## PaZr (Pnma)
r²SCAN results
crystallographic density Dx: 11.20 g/cm³
energy above the convex hull of competing phases: 95 meV per atom
cohesive energy: 5.94 eV/atom
electronic density of states at the Fermi level N(EF): 1.95 per eV per atom

## PdTe3Se2 (P-3m1)
LDA results
crystallographic density Dx: 7.42 g/cm³
electronic density of states at the Fermi level N(EF): 0.14 per eV per atom

## YCd (Pm-3m)
GGA-PBEsol results
crystallographic density Dx: 6.661 g/cm³
mean distance to the closest neighbouring atom: 3.194 Å
length of lattice vector a: 3.689 Å
average Cd-site bond length (8 nearest neighbors): 3.194 Å
expt.: a = 3.719 Å (diffraction)

## HfTa4W (P4/mmm)
r2SCAN+rVV10 results
crystallographic density Dx: 16.63 g/cm³
energy above the convex hull of competing phases: 94 meV per atom
cohesive energy: 8.02 eV/atom
electronic density of states at the Fermi level N(EF): 1.27 per eV per atom

## LaPrAl4 (F-43m)
r²SCAN results
crystallographic density Dx: 4.85 g/cm³
energy above the convex hull of competing phases: 3 meV per atom
electronic density of states at the Fermi level N(EF): 0.71 per eV per atom

## AgSbP2Se6 (P21)
r2SCAN+rVV10 results
crystallographic density Dx: 5.17 g/cm³
energy above the convex hull of competing phases: 17 meV per atom
cohesive energy: 3.10 eV/atom

## GaAsBr (P63/mmc)
r2SCAN+rVV10 results
crystallographic density Dx: 4.57 g/cm³
cohesive energy: 3.08 eV/atom

## PbPtF6 (R-3)
r²SCAN results
crystallographic density Dx: 8.16 g/cm³
energy above the convex hull of competing phases: -138 meV per atom
cohesive energy: 3.72 eV/atom
expt.: PbPtF6 (BaGeF6 type, R-3m): density 7.98 g/cm³ (powder)

## Ba2InPaO6 (Fm-3m)
r²SCAN results
crystallographic density Dx: 7.39 g/cm³
cohesive energy: 6.13 eV/atom

## γ-CsPbI3 (Pnma)
r2SCAN+rVV10 results
crystallographic density Dx: 5.12 g/cm³
energy above the convex hull of competing phases: 26 meV per atom
cohesive energy: 2.82 eV/atom

## PtSnTe (Pca21)
r²SCAN results
crystallographic density Dx: 10.45 g/cm³
energy above the convex hull of competing phases: -94 meV per atom

## KAuCl2 (I4/mcm)
r²SCAN results
crystallographic density Dx: 4.53 g/cm³
energy above the convex hull of competing phases: 36 meV per atom
cohesive energy: 2.99 eV/atom

## RbAlS2 (C2/c)
r2SCAN+rVV10 results
crystallographic density Dx: 2.66 g/cm³
cohesive energy: 4.19 eV/atom

## CaZn4Al (Cmmm)
r²SCAN results
crystallographic density Dx: 5.24 g/cm³
energy above the convex hull of competing phases: 11 meV per atom
cohesive energy: 2.20 eV/atom
electronic density of states at the Fermi level N(EF): 0.24 per eV per atom

## MnFeAs2 (P21/m), no spin
r²SCAN results
crystallographic density Dx: 8.27 g/cm³
cohesive energy: 3.34 eV/atom
electronic density of states at the Fermi level N(EF): 1.182 per eV per atom

## ZrMo2O8 (Pmn21)
r²SCAN results
crystallographic density Dx: 3.42 g/cm³
energy above the convex hull of competing phases: 8 meV per atom
cohesive energy: 6.13 eV/atom
expt.: ZrMo2O8 (monoclinic, C2/c): density 4.771 g/cm³ (powder, X-ray density, X-ray diffraction)